DFT results

We ran PET-OMAD-S (machine-learned potential) on SrCaO2 (P4/mmm) (at 6 GPa) and found that its atomic volume is 14 Å^3/atom. When Tl₂PuGeSe₄ (P2/m, no. 10) is calculated with r2SCAN+rVV10, the atomic volume is 28 Å^3/atom. We ran r2SCAN+U on CrVMo₂O₆ (R3, no. 146) and found that its atomic volume is 11 Å^3/atom. In experiments on SiS2 (I-42d), the volume is 21.34 Å³/atom (diffraction). We ran PBEsol0 on SiS₂ (P6₃22, no. 182) and found that its atomic volume is 27 Å^3/atom.